DFT results

Compound & Symmetry & Case & Functional & Remark & Result & measured \\
\hline
orthorhombic Ga2InOs & Pmn21 & - & r2SCAN with spin-orbit coupling & - & spin splitting at the valence edge in r2SCAN 126 meV; Rashba coefficient of the valence edge in r2SCAN 0.99 eV Å; spin splitting at the conduction edge in r2SCAN 5 meV; Rashba coefficient of the conduction edge in r2SCAN 0.22 eV Å; share of the conduction edge's spins on one axis in r2SCAN 100 % & - \\
rhombohedral Al3S2 & R32 & - & SevenNet-l3i5 (machine-learned potential) & - & lowest optical phonon at the zone centre (negative if imaginary) 48.55 cm⁻¹ & - \\
monoclinic LiAlC2N4 & P2/m & - & r2SCAN, of the electrons alone & - & birefringence 0.570; refractive index 1.889 & - \\
triclinic cupric tungstate & - & - & r²SCAN & - & formation energy -1.80 eV/atom & formation enthalpy -1105 kJ/mol, or -1.9088 eV/atom (298 K) \\
Sc2ZrO5 & P-1 & - & r²SCAN & without LO-TO splitting & highest zone-center phonon frequency 723 cm-1 & - \\
orthorhombic Mn2PbSrO6 & Imma & - & r2SCAN+U & - & density 6.71 g/cm³; energy above competing phases 239 meV/atom; states at Fermi level 0.26 per eV per atom & - \\
hexagonal Ni4LuB & P6/mmm & - & r²SCAN & - & formation energy -0.48 eV/atom & - \\
corundum (aluminum(III) oxide) & - & - & r2SCAN+rVV10 & - & density 4.01 g/cm³; energy above competing phases -321 meV/atom; cohesive energy 6.58 eV/atom & density 3.99 g/cm³ (hexagonal-rhombohedral, ceramic), cohesive energy 6.38 eV per atom (rhombohedral, atomization enthalpy at 298 K, thermochemical cycle) \\
magnesium monoxide & - & +1.12% shear deformation between [001] and [110] & GGA-PBEsol & - & bulk modulus 157 GPa & unstrained MgO (NaCl-type cubic, Fm-3m): bulk modulus 160 GPa (powder, 300 K, synchrotron XRD in diamond-anvil cell) \\
trigonal Al2CaSi2 & P-3m1 & (11-20) face, 8.3 Å thin film & r²SCAN & doubtful: it includes the strain energy of another functional's geometry & surface energy 0.96 J/m2 & - \\
rock-salt calcium monoselenide & Fm-3m & - & rSCAN & - & volume 26.1 Å³/atom & - \\
AlBNSb & R3m & - & LDA & - & bulk modulus 121 GPa & - \\